Crystal & Space group & Case & Theory & Remark & Result & measured \\
\hline
monoclinic palladous bromide & C2/c, #15 & temperature: 600, doping: 21 & r²SCAN & - & conductivity mass for n-type doping of 10²¹ cm⁻³ at 600 K 1.03 m0; n-type Fermi surface complexity factor N$_v$*K* (10²¹ cm⁻³, 600 K) 2.7; doping-optimised n-type power factor along the most favourable axis at 600 K for a 10 fs scattering time 62.6 μW/(cm K²); conductivity effective mass m*$_c$ at 600 K for a hole concentration of 10²¹ cm⁻³ 3.51 m0; Fermi surface complexity factor at a hole concentration of 10²¹ cm⁻³ and 600 K 0.9; peak thermoelectric power factor (PF) for holes along the most favourable axis at 600 K with a constant relaxation time of 10 fs 34.4 μW/(cm K²) & - \\
rhombohedral yttrium monochloride & R$\bar{3}$m, #166 & two-dimensional (2D) nanosheet, 1-layer & LDA & - & cleavage energy 0.19 J/m2 & - \\
monoclinic LiMnCl$_3$ & C2/m, #12 & - & r2SCAN+U & - & site magnetic moment (max.) 4.44 μ_B; μ_0M_s 0.00 T; energy change from FM to the most stable non-FM ordering -13 meV per magnetic atom & - \\
Mn2O(OH)Br2 & Pm & - & r2SCAN+rVV10 & - & volumetric mass density 4.40 g/cm³; energy relative to competing phases 143 meV/atom; energy of cohesion 3.94 eV/atom & - \\
orthorhombic Ba$_2$Sr$_2$SnTe$_5$ & Imm2, #44 & - & r2SCAN+rVV10 & - & volumetric mass density 5.14 g/cm³; energy of cohesion 4.11 eV/atom & - \\
A15 V3Sn & Pm-3n & - & r²SCAN & - & density of electronic states g(E) within roughly 0.2 eV on either side of the Fermi level 1.259 states/eV per atom & - \\
monoclinic Li$_2$P$_2$S$_6$ & C2/m, #12 & - & r2SCAN+D4 & - & net magnetic moment μ 0.00 μB per atom & - \\
CsNa2Mn3As3 & P4/nmm & - & r²SCAN & - & formation energy -0.61 eV/atom & - \\
cubic Ba$_2$InVO$_6$ & Fm$\bar{3}$m, #225 & - & SevenNet-l3i5 (machine-learned potential) & - & Voigt–Reuss–Hill shear modulus 68.89 GPa; Hill-averaged Young's modulus 177.0 GPa; C$_{11}$ 218.2 GPa; C$_{12}$ 96.57 GPa; C$_{44}$ 74.86 GPa; Poisson's ratio ν$_H$ in the Hill approximation 0.285 & - \\
cubic MgIrAl$_2$ & Fm$\bar{3}$m, #225 & silver replacing magnesium ($\mathrm{Ag_{Mg}}$), site fraction 1/8 & GGA-PBE & - & unit-cell parameter a 6.216 angstrom; average nearest-neighbor distance at the 8-coordinate dopant site 2.663 angstrom; relative variation of the volume per atom 0.124 % & - \\
α-quartz silicon(IV) oxide & - & at a pressure of 8 GPa & Vashishta (force field) & - & mean atomic volume 10.7 Å^3/atom & SiO2 (P3221) at ambient pressure: volume 12.55 Å³/atom (diffraction) \\
trigonal CaNi$_2$Ge$_2$ & P$\bar{3}$m1, #164 & - & r²SCAN & - & formation energy -0.35 eV/atom & - \\
monoclinic dipotassium hexabromoosmate & C2/m, #12 & - & r²SCAN & - & calculated band gap 0.28 eV & - \\
Li & Im-3m & - & GGA-PBEsol & doubtful & coefficient of linear expansion at room temperature averaged over the three principal axes 34.64 ×10⁻⁶ K⁻¹; macroscopic Grüneisen parameter at room temperature 0.765 & linear thermal expansion coefficient 46 10⁻⁶/K (298 K), Grüneisen parameter 0.81 \\
rhombohedral AgInSn & R3m, #160 & - & GGA-PBEsol & - & lowest zone-centre optic mode frequency (negative when imaginary) 41.68 1/cm & - \\
NaTh2S6 & Pmm2 & - & r2SCAN+rVV10 & - & formation energy -1.74 eV/atom & - \\
rhombohedral CrVO$_3$ & R3c, #161 & - & GGA-PBE & - & net magnetic moment μ 1.00 μB per atom & - \\
monoclinic AgTe$_3$ & C2, #5 & - & r²SCAN & - & volumetric mass density 5.97 g/cm³; energy relative to competing phases 79 meV/atom; energy of cohesion 2.38 eV/atom; density of states at the Fermi level 0.11 per eV per atom & - \\
orthorhombic ZnMnCrO$_4$ & C222$_1$, #20 & - & r²SCAN & - & site magnetic moment (max.) 3.26 μ_B; μ_0M_s 0.00 T; energy change from FM to the most stable non-FM ordering -41.5 meV per magnetic atom & - \\
tetragonal Bi$_2$OS$_2$ & P4/nmm, #129 & - & HSE & - & calculated smallest valence-to-conduction band separation at the same k-point 1.30 eV & optical gap 0.99 eV (from a Tauc plot that assumes a direct transition, at an unstated temperature, by diffuse reflectance, on a powder) \\
tetragonal BaFe$_2$Se$_4$ & I4/m, #87 & transition: Néel & r2SCAN fit to orders & - & Curie-Weiss temperature from energy mapping -1728 K; width of the magnon spectrum from mapping the energies of magnetic orders onto a spin model 474 meV; spin-wave speed c from a spin model fitted to the energies of magnetic orderings 194.5 km s⁻¹ & - \\
elpasolite K$_2$NaCrF$_6$ & - & - & the calculation of magnetocrystalline anisotropy (cubic symmetry alone, to second order) & - & self-consistent r2SCAN magnetocrystalline anisotropy constant K 0.00 MJ/m³; MCA energy per magnetic atom calculated self-consistently with r²SCAN 0.000 meV; magnetic anisotropy field μ₀H_K calculated self-consistently with r²SCAN 0.0 T; theoretical maximum BH product from self-consistent r2SCAN calculations 0 kJ/m³; hardness parameter κ from self-consistent r2SCAN calculations 0.00 & - \\
tetragonal MgBeSi & P4/nmm, #129 & - & r²SCAN & - & net magnetic moment μ 0.00 μB per atom & - \\
K2Zn2AlAs3 & P3m1 & - & r²SCAN & - & ω$_{max}$(Γ) without LO-TO splitting 353 1/cm; Raman shift of the most intense peak 256 1/cm; Raman efficiency of the most intense line above 50 cm⁻¹ 1374.5 10⁻⁹ per cm and steradian; combined scattering efficiency of all Raman peaks above 50 cm⁻¹ (longitudinal optical phonons omitted) 2856.8 10⁻⁹ per cm and steradian; area fraction of the strongest peak in the Raman spectrum 48 % & - \\